Simulation summary

formula; symmetry; system; theory; volume [Å³/atom]; experiment
PbLa2S4; #122; -; hybrid DFT (HSE06); 24.2; -
SrZn5; #62; -; DFT (r2SCAN); 18.7; volume = 19.59 Å³/atom (diffraction)
BaCu4Ga4; #87; -; DFT (r2SCAN); 18.1; -
Li7Ni4Si4; P-43m; no spin; DFT (r2SCAN); 11.8; -
AlTiO3; R-3; -; DFT (r2SCAN); 9.5; -
Co6AlGe6; P6/mmm; -; DFT-PBE; 13.2; -
LaZrBO5; #15; -; DFT-PBE; 12.5; -
Si6GeCSn4; P-4m2; 1 + 1 superlattice; PET-OMAD-S (machine-learned potential); 22.4; -
Ca4In5N4; #139; -; r²SCAN+rVV10; 18.6; -
rock-salt ScSe; #225; -; DFT (LDA); 19.0; volume = 20.09 Å³/atom (diffraction)
ScTiAl3C4; #186; -; DFT (r2SCAN); 11.3; -
face-centered cubic Al; -; -; DFT-PBEsol; 16.1; volume = 16.60 Å³/atom (diffraction)
NaPtH2; P4/mmm; -; DFT (r2SCAN); 11.1; -
PbMnF6; #148; -; r²SCAN+U; 14.6; -
N4Te3; #225; -; r²SCAN+rVV10; 20.6; -
CsCl-type CsH; -; -; hybrid DFT (HSE06); 28.1; CsH (Fm-3m): volume = 32.40 Å³/atom (diffraction)
CuAu-I GaAlAs2; -; biaxially strained by +1.2% in the (110) plane; RPBE; 24.9; -
YB6; #221; -; PET-MAD-S 1.6 (machine-learned potential); 9.6; -
Sb2SiO5; #15; -; r²SCAN+rVV10; 13.7; -
Cu3Au-type LiAu3; -; -; DFT (r2SCAN); 16.3; volume = 15.68 Å³/atom (diffraction)
LiBiS2; #227; -; hybrid DFT (HSE06); 21.4; -
Li3MgO(PO4); #33; -; DFT (r2SCAN); 10.2; -
LiCu2VS4; #111; -; DFT-PBEsol; 19.9; -
rock-salt CsF; Fm-3m; -; SCAN; 26.9; volume = 27.11 Å³/atom (diffraction)
TlNbOBr4; C2; -; vdW-DF-cx; 26.9; -
half-Heusler YNiSb; -; -; DFT (LDA); 19.9; volume = 20.96 Å³/atom (diffraction)
Al2B3N4P; #8; at a pressure of 6 GPa; DFT (LDA); 9.9; -
WON; #14; NM calculation; DFT (r2SCAN); 10.1; -
KMoReO6; #131; NM calculation; DFT (r2SCAN); 12.5; -
PbLaO2Cl; I4mm; -; DFT (r2SCAN); 21.1; -
KAuTe; Cmcm; -; r²SCAN+rVV10; 33.7; KAuTe (P63/mmc): volume = 30.36 Å³/atom (diffraction)
TlSbTe2; R-3m; -; DFT (r2SCAN); 34.2; volume = 32.93 Å³/atom (diffraction)